Na3Cu3As2 (R-3m, No. 166) by HSE06 → calculated smallest direct gap 1.21 eV
InB3P4 (P-4m2) by PET-OMat-S (machine-learned potential) → elastic stiffness c44 72.99 GPa, Poisson's ratio from the Hill-averaged bulk and shear moduli 0.258, empirical Vickers hardness estimate 10.12 GPa, v_L (polycrystal) 7.304 km s⁻¹, transverse elastic wave velocity in the polycrystal 4.170 km s⁻¹, θ_D from elastic constants 564.5 K
PdBi2 (P-3m1, No. 164) by r2SCAN → formation enthalpy -0.14 eV/atom
ZrGaAl2 (I4/mmm, No. 139) by PBEsol → ρ 5.18 g/cm^3, total DOS at the Fermi energy 0.31 per eV per atom
lutetium oxide chloride (Pmmn, No. 59) by HSE06 → calculated bandgap energy 6.70 eV
sulfur(VI) oxide (Pna21, No. 33) by HSE06 → calculated smallest direct gap 7.35 eV
SiC (P3m1), -1.5% biaxial strain in the (0001) plane by GW (G0W0 from PBE) → calculated bandgap energy 1.06 eV [expt.: unstrained SiC (6H): band gap = 3.0 eV (approximate value)]
10^16.9 cm⁻³ As-doped ZnTe from growth at 700 °C and anion share 0.5 by VASP (PBEsol with hybrid band edges) → log₁₀ of the hole density in cm⁻³ 16.87, log10 of the compensating charge concentration in cm⁻³ 12.22, supersaturation Δμ -0.595 eV
In2AlP2As (I-4m2, No. 119) by LDA → lowest zone-center optical phonon frequency (negative if imaginary) 55.70 cm⁻¹
Heusler YPd2In, pH: 7 by a Pourbaix diagram (r2SCAN, with tabulated energies of ions and oxides) → aqueous decomposition free energy ΔG_pbx at 1.23 V and pH 7 3.19 eV/atom, fraction of non-O, non-H atoms dissolved or released as gas at pH 7 and 1.23 V 0.0 %, volume of O-bearing solid corrosion products normalized to the volume of material consumed (pH 7, 1.23 V) 1.9
NaZn4As3 (R-3m, No. 166) by PBE → ρ 5.04 g/cm^3, E_compound − E_competing phases -14 meV/atom, cohesive energy E_c 2.07 eV/atom, total DOS at the Fermi energy 0.02 per eV per atom
GdPtCuZn3 (R3m, No. 160) by r2SCAN+rVV10 → V/N 15.2 Å³ per atom